Computed values

lonsdaleite Si, +1.5% isotropic strain within the (10-10) plane by B3LYP -> computed energy gap 1.50 eV [experiment: unstrained Si (4-layer polytype, P63/mmc): band gap = 1.2 eV (optical transmission)]
brucite MgH2O2, +3% isotropic strain within the (0001) plane by LDA -> atomic volume 7.7 Å³/atom [experiment: unstrained MgH2O2 (P-3m1): volume = 8.15 Å³/atom (diffraction)]
LiSnN in P63mc by r2SCAN+rVV10 -> total magnetic moment per atom 0.00 Bohr magnetons per atom
NaNCO in R3m by LDA -> enthalpy of formation -1.06 eV per atom [experiment: formation enthalpy = -405 kJ/mol (298.15 K, critically evaluated thermochemical data)]
Li4Ba3Cu2S6 in I4/mmm by r2SCAN -> mass density 4.22 g/cm3, E_hull (compound itself excluded from the hull) 22 meV/atom, E_coh 4.13 eV per atom
NiCu5 (1 0 0) in C2/m, 8.2-Å-thick slab by r2SCAN -> DOS within ~0.2 eV of E_F 0.427 states/eV per atom
Cr2Se2Br in Pnma by r2SCAN -> enthalpy of formation -0.86 eV per atom
ordered Ge0.125Si0.875 in Pmm2 by GFN1-xTB (tight binding) -> atomic volume 22.3 Å³/atom
YScO3 in R3c, (11-20) surface, 11.1 Å film by LDA (remark: doubtful: it includes the strain energy of another functional's geometry) -> surface formation energy 1.57 J/m²
Na3PO4 in Cmc2_1 by a learned potential, harmonic, on a structure that the potential relaxed and DFT didn't -> lowest zone-center optical phonon frequency (MLIP, imaginary shown as negative) -101 cm-1, ML-potential frequency of the top Gamma-point phonon excluding the LO shift 1092 cm-1, lowest vibrational wavenumber among modes that double the unit cell (machine-learned force field, negative when imaginary) -96 cm-1, frequency of the most unstable phonon mode with a machine-learned interatomic potential (negative, or 0 if all modes are stable) -101 cm-1, maximum phonon frequency (machine-learning potential) 1118 cm-1
CsThTa2N5 in P4/mmm by r2SCAN -> enthalpy of formation -1.28 eV per atom
Lu(BF4)F2 in P-4m2 by r2SCAN -> electronic dielectric constant 1.95, lowest optical phonon frequency at Γ -138 cm-1, highest Γ-point phonon frequency including LO–TO splitting 1298 cm-1
Li3ScBi2 in I-42d by r2SCAN+rVV10 -> enthalpy of formation -0.65 eV per atom
Li2Mg (1 0 0) in Cmcm, 9.8-Å-thick slab by PBE -> DOS within ~0.2 eV of E_F 0.543 states/eV per atom
LiClO3 in R-3 by HSE06 -> computed energy gap 6.50 eV
CdHgZn2Se2S2 in Pm by LDA -> formation energy referenced to the Pm phases of CdHgZn2S4 and CdHgZn2Se4 7.049 meV/atom
AuSiAs in Pca21 by r2SCAN -> mass density 7.19 g/cm3, E_hull (compound itself excluded from the hull) 109 meV/atom, E_coh 3.67 eV per atom, density of states at the Fermi level 0.03 per eV per atom
δ-LiAlO2 by PBEsol -> elastic constant C33 210.0 GPa, elastic constant C44 164.6 GPa, Voigt-Reuss-Hill Poisson ratio ν_VRH 0.177, polycrystalline longitudinal sound velocity 9.822 km s⁻¹, transverse elastic wave velocity in the polycrystal 6.151 km s⁻¹, elastic-constant Debye temperature T_D 1016 K [experiment: LiAlO2 (phase not stated): Debye temperature = 676 K (calorimetric, low-temperature heat capacity)]
ordered GaSb0.25As0.75 in P-43m by LDA -> atomic volume 23.6 Å³/atom
NaCuTe2 in I-4m2 by r2SCAN+rVV10 -> total magnetic moment per atom 0.00 Bohr magnetons per atom
NaBaLaH6 in P3 by r2SCAN+rVV10 -> computed energy gap 2.97 eV
ordered GaP0.25As0.75 in Pm, pressurized to 1 GPa by HSE06@PBE -> computed direct gap E_g,dir 1.546 eV [experiment: GaP0.25As0.75 (alloy, F-43m): band gap = 1.72 eV (film, photoluminescence)]
BaHgO2 in P-6m2 by HSE06 (remark: without LO-TO splitting) -> highest phonon wavenumber at q = 0 (without LO–TO splitting) 668 cm-1
RaHfS3 in P6_3/mmc by r2SCAN+rVV10 -> total magnetic moment per atom 0.00 Bohr magnetons per atom
Cs2TeF6 in P-3m1 by HSE06 -> computed minimum direct energy gap 5.21 eV
AgCuSn2 in P-3m1 by MACE-MPA-0 (machine-learned potential) -> B_0 57 GPa
TaRhGe in Pnma, H interstitial (H_i) by r2SCAN -> binding energy for single-H insertion -0.49 eV, V(host + one H atom) − V(host) 2.1 Å^3, net cell magnetic moment change ΔM for one added H atom 0.00 Bohr magnetons
FrFeF3 in C222_1 by r2SCAN+U -> largest site-resolved magnetic moment 3.44 Bohr magnetons, magnetic polarization J 0.00 T, lowest energy among non-FM spin configurations, referenced to FM -11 meV per magnetic atom
Cs2KAs in P4/mmm by PBE -> enthalpy of formation -0.18 eV per atom
Li2CoRhS4 in P2/m by HSE06 -> computed energy gap 1.84 eV
FeIrCl6 in Fdd2 by r2SCAN+U+rVV10 -> computed minimum direct energy gap 1.21 eV
LaIrIn in P-62m by r2SCAN -> G 31 GPa, Young's modulus (Y) 84 GPa